Calculated properties

PBEsol with the coupling to phonons, with spin-orbit coupling run on BaPtSb (P-6m2) finished: Sommerfeld coefficient γ, with spin-orbit coupling = 10.06 mJ/(mol K²) [experiment: Sommerfeld coefficient 6.87 mJ/(mol K²) (by heat capacity, on single crystals)]